HfInIr2 (I4/mmm, #139) / r2SCAN / bulk modulus: 220 GPa
LiIr2Sn2Ge2 (R-3m) / r2SCAN / bulk modulus: 136 GPa
TiWMn (I4mm) / r2SCAN / bulk modulus: 231 GPa
Ga2NiSc4Zn (R-3m, #166) / r2SCAN / bulk modulus: 93 GPa
cesium nonachlorodibismuthate (P-3m1, #164) / r2SCAN+rVV10 / bulk modulus: 16 GPa
Ba5La3Te8 (R-3m, #166) / r2SCAN+rVV10 / bulk modulus: 42 GPa
CsCl-type cesium bromide / PET-MAD, Reuss's bound at 300 K, on a structure that the potential relaxed and DFT didn't / bulk modulus: 12 GPa; vs experimental value: bulk modulus 15.6 GPa (adiabatic)
AlGa3Sr3 (C2/m, #12) / r2SCAN / bulk modulus: 38 GPa
Sc4Zn (I4/mmm, #139) / r2SCAN / bulk modulus: 63 GPa
δ-molybdenum mononitride (P6_3mc, #186) / PBEsol, Reuss's bound at 300 K, on the crystal relaxed again in that / bulk modulus: 348 GPa; vs experimental value: bulk modulus 360 GPa (polycrystal, ultrasonic velocities)
Co2InTi (Fm-3m, #225) / r2SCAN / bulk modulus: 149 GPa
Al4Co3Mn (P4/mmm, #123) / r2SCAN / bulk modulus: 140 GPa
CuNSc3Zn2 (Imma, #74) / r2SCAN / bulk modulus: 114 GPa
MgZn2P2 (P-3m1) / r2SCAN / bulk modulus: 80 GPa
CsBaHgBi (F-43m) / PET-MAD-S 1.6 (machine-learned potential) / bulk modulus: 22 GPa
lithium boron nitride (P4_2/mnm, #136) / r2SCAN / bulk modulus: 75 GPa